## tetragonal barium triselenide [P-421m], at 1.5 GPa
r2SCAN results
remark: without LO-TO splitting
highest zone-center phonon: 256 cm-1

## orthorhombic GaAlSc [Cmcm]
HSE06 results
remark: without LO-TO splitting
highest zone-center phonon: 334 cm-1

## monoclinic Al5Rh2Mo [Cm]
PET-OMAD-S (machine-learned potential) results
remark: without LO-TO splitting
highest zone-center phonon: 412 cm-1

## vysotskite (PdS) [P42/m]
r2SCAN results
remark: without LO-TO splitting
highest zone-center phonon: 387 cm-1
expt.: highest zone-centre phonon 400.1 cm⁻¹ (tetragonal PdS, ceramic, 10 K, Raman scattering)

## tetragonal Ni2Nb5 [I4/mmm]
PBEsol results
remark: without LO-TO splitting
highest zone-center phonon: 250 cm-1

## cubic RuMn4Ta [F-43m]
HSE06 results
remark: without LO-TO splitting
highest zone-center phonon: 380 cm-1

## orthorhombic Ir2SrB2 [Fddd]
r2SCAN results
remark: without LO-TO splitting
highest zone-center phonon: 796 cm-1

## orthorhombic SnGaZnSb3 [Imm2]
r2SCAN+rVV10 results
remark: without LO-TO splitting
highest zone-center phonon: 216 cm-1

## orthorhombic Nb2CaO4 [Pbcm]
r2SCAN results
remark: without LO-TO splitting
highest zone-center phonon: 708 cm-1

## LaV2Al20 [Fd-3m]
r2SCAN results
remark: without LO-TO splitting
highest zone-center phonon: 431 cm-1

## high-temperature barium metasilicate
r2SCAN0 results
remark: without LO-TO splitting
highest zone-center phonon: 1072 cm-1

## orthorhombic Si4GeSn3 [Cmm2]
GFN1-xTB (tight binding) results
remark: doubtful: this method may have relaxed the cell to another structure than the given one; without LO-TO splitting
highest zone-center phonon: 457 cm-1